hexagonal La2O2S [P-3m1]; r2SCAN+rVV10; highest vibration at Γ, without the longitudinal shift: 411 cm⁻¹; strongest Raman line between 120 and 400 cm⁻¹: 350 cm⁻¹; scattering efficiency of the strongest Raman line between 120 and 400 cm⁻¹: 274.7 10⁻⁹ per cm and steradian; scattering efficiency of all the Raman lines between 120 and 400 cm⁻¹, longitudinal ones aside: 467.5 10⁻⁹ per cm and steradian; share of the strongest Raman line between 120 and 400 cm⁻¹ in the spectrum's area: 51 %
Mn$_{12}$NiCl$_{21}$F$_{5}$ [P1]; r2SCAN+U+rVV10; magnetic moment: 1.49 μB per atom
HfScN$_{2}$ [R$\bar{3}$m]; DFT (r2SCAN); density: 9.10 g/cm³; energy above competing phases: -3 meV/atom; cohesive energy: 7.10 eV/atom; states at Fermi level: 0.22 per eV per atom
PbV$_{3}$O$_{10}$P [P1]; r2SCAN+U; density: 4.16 g/cm³; energy above competing phases: 17 meV/atom
ZrB$_{12}$ (zirconium dodecaboride) [Fm$\bar{3}$m]; DFT (PBEsol); volume: 7.7 Å³ per atom; vs measured: volume 7.81 Å³/atom (140 K, diffraction)
trigonal yttrium oxyfluoride; r2SCAN+rVV10; calculated band gap: 5.46 eV; vs measured: band gap 7.2 eV (powder)
ZnHgP [F$\bar{4}$3m]; PET-MAD-S 1.6 (machine-learned potential) (remark: doubtful: the cell is unstable against strain in DFT); elastic constant C11: 42.95 GPa; elastic constant C12: 64.27 GPa; elastic constant C44: -68.13 GPa
KTlSe2 [I4/mcm]; DFT (r2SCAN); density: 5.63 g/cm³; energy above competing phases: -38 meV/atom; cohesive energy: 2.80 eV/atom
Nb2Zr2CN [P4mm], on the lattice of Nb2W2CN; DFT (PBEsol); resistivity times mean free path, ρλ (along c): 10.75 10⁻¹⁶ Ω m²
BiSr$_{4}$SbO [I4mm]; DFT (r2SCAN); density: 5.28 g/cm³; energy above competing phases: -3 meV/atom; cohesive energy: 3.89 eV/atom
NaUAsO6 [P312]; DFT (r2SCAN); volume: 13.5 Å³ per atom
MnLa$_{2}$LiO$_{6}$ [R$\bar{3}$]; r2SCAN+U; largest atomic moment: 2.54 μB; magnetisation: 0.20 T; size of the spin polarisation at Fermi level: 100 %; lead of parallel spins over the best other order: 33 meV per magnetic atom
Sr2(BN2)(N3) [R-3m]; r2SCAN+rVV10; density: 2.97 g/cm³; energy above competing phases: 58 meV/atom; cohesive energy: 5.11 eV/atom
fluorite-type strontium chloride, +3% biaxial strain in the (001) plane, other dimensions held; DFT (LDA); lowest optical phonon at the zone centre (negative if imaginary): 138.5 cm⁻¹
LiMgRuGe [F-43m]; DFT (r2SCAN); volume: 14.2 Å³ per atom
GdLi$_{3}$F$_{6}$ [P2$_{1}$/m]; r2SCAN+rVV10; density: 4.57 g/cm³; energy above competing phases: 77 meV/atom; cohesive energy: 5.08 eV/atom